DFT results

I-copper tungsten sulfide, Co at the Cu position; r2SCAN+rVV10 with HSE06 band edges (remark: further charges may be stable); zero phonon line (electron capture at charge +1) 1.91 eV; relaxation energy (electron capture at charge +1) 0.07 eV; emission peak if radiative (electron capture at charge +1) 1.85 eV; emission width at 300 K (electron capture at charge +1) 0.14 eV
WMn2Pt in P4/mmm; PET-OMat-S (machine-learned potential); volume 13.7 Å³/atom
Y2ZnAl3 in Fmmm; r2SCAN; permittivity at 633 nm (ε1) 2.4; permittivity at 633 nm (ε2) 15
FrSrAsO$_4$ in P2$_1$/m; r2SCAN; electron mass (at 13° from [101]) 0.40 m_e; electron mass (across that direction) 0.42 m_e
Sr$_3$PdAl$_3$Si$_2$ in P$\bar{6}$2m; r2SCAN; states at the Fermi level 0.40 per eV per atom
LaPd$_2$Sb$_2$ in P4/nmm; r2SCAN; reflectance (450 nm) 46 %; reflectance (550 nm) 49 %; reflectance (633 nm) 49 %; reflectance (650 nm) 49 %
Ca6RhTe2 in P-62m; r2SCAN+rVV10; bulk modulus 37 GPa
Hf$_4$Ni$_2$Ga$_5$ in P2/m; r2SCAN; mean Bader charge (Hf) 1.44 e; mean Bader charge (Ni) -1.25 e; mean Bader charge (Ga) -0.65 e
Sc$_5$Sb$_2$ in Cmcm, compare: mixture; PBEsol; band gap in PBEsol 0.00 eV
chromium(II) selenide in I4/mmm; HSE06; largest atomic moment 3.37 μB; magnetisation 0.00 T; lead of parallel spins over the best other order -416 meV per magnetic atom [experimental value: CrSe (P63/mmc): ordered moment = 2.9 μB (powder, for Cr, in the basal plane, neutron diffraction)]
Na$_7$TaO$_6$ in R3; OFR2; formation energy -1.81 eV/atom
TiMoN$_2$ in P$\bar{6}$, lattice fixed to that of ZrMoN$_2$; PBEsol+DMFT; largest lasting moment of a d shell in the paramagnet 0.130 μB; largest instantaneous moment of a d shell 1.762 μB; mass enhancement of the quasiparticles 1.153
VNi$_3$ in Pmmn; r2SCAN; shear modulus 90.1 GPa; Young's modulus 240 GPa; Poisson ratio 0.33; density 8.68 g/cm³; hydrostatic bulk modulus 240 GPa; universal anisotropy index 0.71
LiTlNd$_2$Mo$_4$O$_{16}$ in C2/c, Li vacancy; r2SCAN with HSE06 band edges (remark: further charges may be stable); unpaired electrons (charge 0) 1; unpaired electrons (charge -1) 0.00
Ba$_4$AsSe$_3$ in I4/mmm; r2SCAN+rVV10; states at the Fermi level per eV per atom of its element (Ba 5d) 0.079; states at the Fermi level per eV per atom of its element (As 4s) 0.005; states at the Fermi level per eV per atom of its element (As 4p) 1.42; states at the Fermi level per eV per atom of its element (Se 4p) 0.10
CaSbO$_2$I in Cmcm; HSE06; theoretical least direct gap 4.06 eV; theoretical band gap with spin-orbit coupling 3.50 eV; theoretical least direct gap with spin-orbit coupling 4.00 eV
α-tin(II) sulfide, -1.5% [010] uniaxial strain; PET-MAD-S 1.6 (machine-learned potential); volume 25.3 Å³/atom [experimental value: unstrained SnS (Pnma): volume = 24.31 Å³/atom (diffraction)]
K2BaCr2O8 in R-3m; r2SCAN (remark: without LO-TO splitting); highest zone-center phonon 945 cm-1
Cs$_3$Ca$_2$I$_2$Br$_5$ in I4/mmm; r2SCAN+rVV10; bulk over shear modulus 2.32; longitudinal sound speed 2.75 km/s; transverse sound speed 1.44 km/s; mean sound speed 1.61 km/s; Debye temperature 140 K; minimum lattice thermal conductivity 0.27 W/(m K)
Cd4HgS3Te2 in R3m, +6.75% shear strain between [11-20] and [1-100]; Stillinger-Weber (force field); lowest optical phonon at the zone centre (negative if imaginary) 34.70 cm⁻¹
CoCr$_2$TiO$_6$ in R3; r2SCAN+U; other spins edge below the valence band top 0.54 eV; other spins edge above the conduction band bottom 0.03 eV
β-gallium(III) oxide in C2/m, Li at the Ga position neighboring F at the O position; PBE0; transition level above valence band (+2/+1) 0.69 eV; transition level above valence band (+1/0) 1.44 eV; transition level above valence band (0/-1) 1.73 eV
ordered W$_{0.875}$Mo$_{0.125}$ in Im$\bar{3}$m, dilute solid solution of silicon; r2SCAN (remark: it replaces W); heat of solution at saturation 1.51 eV; change of volume -3.4 Å³ per solute atom
Y$_7$V$_8$O$_{24}$ in P1; r2SCAN; bulk modulus 192 GPa
film of Mn$_3$Ga(112) [I4/mmm] on CaGa$_4$O$_7$(100) [C2/c]; r2SCAN+rVV10; shortest distance across 2.02 Å; interface dipole 0.541 eV
Ba$_5$AgIn$_2$ in I4/mcm; r2SCAN; electrons per atom (filled shells, Ba 5p) 6.0; band centre from the Fermi level (filled shells, Ba 5p) -14.49 eV; electrons per atom (filled shells, Ag 4d) 9.9; band centre from the Fermi level (filled shells, Ag 4d) -4.62 eV; electrons per atom (filled shells, In 5s) 1.6; band centre from the Fermi level (filled shells, In 5s) -4.98 eV
Sc$_4$InGa$_2$N$_7$ in R$\bar{3}$m, at 4.5 gigapascals; PBEsol; volume 10.7 Å³/atom
Na4TiO4 in P-1; r2SCAN; volume 13.9 Å³/atom
KLiThTe$_3$ in Cmcm; r2SCAN+rVV10 shifted to the HSE06 gap; refractive index at long wavelengths 2.57; electronic permittivity 6.60; refractive index at 589 nm 2.92; birefringence at long wavelengths 0.214; birefringence at 589 nm 0.376; onset of direct absorption at 1 per μm 2.48 eV
BaLaZrN$_3$ in P2$_1$/m, 600 K; r2SCAN; lattice thermal conductivity (a) 2.3 W/(m K); lattice thermal conductivity (b) 2.5 W/(m K); lattice thermal conductivity (c) 2.0 W/(m K)
Mg$_3$V$_2$Si$_4$O$_{14}$ in C2/c; r2SCAN+U shifted to the HSE06 gap; refractive index at 589 nm (nearly perpendicular to the bc plane) 1.71; refractive index at 589 nm (along b) 1.74; refractive index at 589 nm (at 4° from c) 1.86
K3Y2LuTe6 in C2/m; r2SCAN+rVV10; formation energy -1.64 eV/atom